Calculations on orthorhombic Nb3V5Ag in Imm2, #44 with PBEsol yield a N(E) within ~0.2 eV of EF of 1.059 states/eV per atom.
Calculations on tetragonal La2BiO2 in I4/mmm, #139 (applied [001]–[100] shear of +2.25%) with r2SCAN yield a N(E) within ~0.2 eV of EF of 0.154 states/eV per atom, an E_strain of 0.864 meV/atom and a stress in shear of 0.520 GPa.
With r2SCAN, we obtain for trigonal Zn3As2 in P-3m1, #164 a N(E) within ~0.2 eV of EF of 0.191 states/eV per atom.
With PBEsol, we obtain for cubic Pd2CuSn in Fm-3m, #225 (P = 4 GPa) a N(E) within ~0.2 eV of EF of 0.374 states/eV per atom, a Fermi velocity averaged over the Fermi surface of 9.311 10⁵ m/s and an enthalpy relative to the P4/mmm phase of -20.48 meV/atom.
With HSE06, we obtain for monoclinic LaY3Sb2Se2 in Pm, #6 a N(E) within ~0.2 eV of EF of 0.326 states/eV per atom.
With AM05, we obtain for tetragonal ScRuCoP2 in I-4m2, #119 a N(E) within ~0.2 eV of EF of 0.447 states/eV per atom.
With PBEsol, we obtain for cubic HfTaF6 in Fm-3m, #225 (remark: doubtful: a missing or small moment may come from starting with too little spin, or none) a N(E) within ~0.2 eV of EF of 1.007 states/eV per atom.
Calculations on a (10-10) film of TiCr2 (about 8 Å thick, with Mo for the outermost Cr) with PBEsol yield a N(E) within ~0.2 eV of EF of 1.024 states/eV per atom.
With BEEF-vdW, we obtain for orthorhombic Al3Ti3In2 in Amm2, #38 (in the Mg3Ti3In2 lattice) a N(E) within ~0.2 eV of EF of 0.810 states/eV per atom, a spin polarisation near the Fermi level of -6.33 % and a highest spin moment of any atom of 0.317 μB.
With PBEsol, we obtain for Ti5W in Cmmm a N(E) within ~0.2 eV of EF of 1.539 states/eV per atom.
With HISS, we obtain for tetragonal Hf5Cd4Al in P4/mmm, #123 ((001) biaxial strain, ε = +1%) a N(E) within ~0.2 eV of EF of 0.705 states/eV per atom and an average in-plane stress (tensile positive) of 0.680 GPa.
With r2SCAN+rVV10, we obtain for cubic Mn3Sn in Fm-3m, #225 (under uniaxial strain of -4.5% in the [001] direction) (remark: not the ground state) a N(E) within ~0.2 eV of EF of 0.784 states/eV per atom, a Fermi velocity averaged over the Fermi surface of 3.709 10⁵ m/s, a spin polarisation near the Fermi level of -53.75 % and a highest spin moment of any atom of 3.894 μB. As measured, unstrained Mn3Sn (hexagonal, AB-stacked breathing kagome, P63/mmc) has an ordered moment of 3 μB (for Mn, neutron diffraction).
Calculations on hexagonal Y2Ni2Te in P-6m2, #187 ((0001) biaxial strain, ε = -1%) with v2-sregTM yield a N(E) within ~0.2 eV of EF of 1.145 states/eV per atom.
With revTPSS, we obtain for monoclinic Ta3Mo in P2/m, #10 a N(E) within ~0.2 eV of EF of 1.033 states/eV per atom and a Fermi velocity averaged over the Fermi surface of 4.556 10⁵ m/s.
With LDA, we obtain for cubic ZrNi4Au in F-43m, #216 a N(E) within ~0.2 eV of EF of 0.613 states/eV per atom.
Calculations on orthorhombic BaNi2Si in Pmmn, #59 with PBEsol yield a N(E) within ~0.2 eV of EF of 0.480 states/eV per atom.
With PBEsol, we obtain for MoP in P63/mmc a N(E) within ~0.2 eV of EF of 0.417 states/eV per atom and a Fermi velocity averaged over the Fermi surface of 6.032 10⁵ m/s.
With LDA, we obtain for tetragonal CaAl2Cu4 in I4/mmm, #139 (in the CaMg2Cu4 lattice) a N(E) within ~0.2 eV of EF of 0.337 states/eV per atom.
Calculations on La2Pt2CuAuZn4 in P-4m2 (+0.75% uniaxial strain along [110]) with PBEsol yield a N(E) within ~0.2 eV of EF of 0.545 states/eV per atom, an E_strain of 0.161 meV/atom and a uniaxial stress σ (positive in tension) of 0.223 GPa.
With rSCAN, we obtain for hexagonal Nb4WCN4 in P-6m2, #187 a N(E) within ~0.2 eV of EF of 0.246 states/eV per atom.
Calculations on tetragonal CaFe2SiP in I4mm, #107 with r2SCAN+rVV10 yield a N(E) within ~0.2 eV of EF of 0.737 states/eV per atom.
Calculations on a nanosheet of monoclinic ordered SnSSe0.5Te0.5 in Pm, #6 (1 monolayer) with rev-vdW-DF2 yield a N(E) within ~0.2 eV of EF of 0.232 states/eV per atom.
With HSE06, we obtain for Ti5Al2C3 in R-3m (+2% biaxial strain in the (11-20) plane, other dimensions held) a N(E) within ~0.2 eV of EF of 0.237 states/eV per atom.
Calculations on rhombohedral SrY4Te5 in R-3m, #166 with PBEsol (remark: doubtful) yield a N(E) within ~0.2 eV of EF of 0.432 states/eV per atom.
Calculations on trigonal V6CN2 in P-31m, #162 with HISS+SOC yield a N(E) within ~0.2 eV of EF of 0.291 states/eV per atom.
Calculations on tetragonal Ca4PdAg(101) surface in P4/mcc, #124 (film thickness 9.5 Å) with r2SCAN+rVV10 yield a N(E) within ~0.2 eV of EF of 0.652 states/eV per atom.
With HISS, we obtain for MoSi2-type Cr2Al ((110) biaxial strain, ε = -1.6%) a N(E) within ~0.2 eV of EF of 0.387 states/eV per atom, a Fermi velocity averaged over the Fermi surface of 5.545 10⁵ m/s, an E_strain of 9.121 meV/atom and an average in-plane stress (tensile positive) of -7.693 GPa.
Calculations on tetragonal Ti5N4 in I4/m, #87 (in the Hf5N4 lattice) with PBEsol yield a N(E) within ~0.2 eV of EF of 0.521 states/eV per atom.
Calculations on hexagonal NiInBi in P6_3mc, #186 with HSE06 yield a N(E) within ~0.2 eV of EF of 0.427 states/eV per atom, an arithmetic mean of the Voigt and Reuss shear moduli of 24.98 GPa, a Hill Young's modulus EH of 66.87 GPa, an elastic stiffness constant C11 of 103.3 GPa, an elastic stiffness constant C12 of 63.69 GPa and an elastic stiffness constant C13 of 46.07 GPa.
With LDA (VWN), we obtain for tetragonal NbIrGa5 in P4/mmm, #123 (P = 15 GPa) a N(E) within ~0.2 eV of EF of 0.432 states/eV per atom.
With optPBE-vdW, we obtain for a slab model of the (111) surface of Mn3Rh (t ≈ 8 Å, outermost Mn atoms replaced with Ir) (remark: doubtful) a N(E) within ~0.2 eV of EF of 1.220 states/eV per atom.
Calculations on HfNi2Si2 in I4/mmm with BLYP yield a N(E) within ~0.2 eV of EF of 0.541 states/eV per atom.